| compound | unit cell volume [Å³], experimental |
|---|---|
| BaSbSe2F (P-1, Z = 4, 293 K, diffraction) | 537.7 |
| Na3PO4 (P-421c, Z = 8) | 788.1 |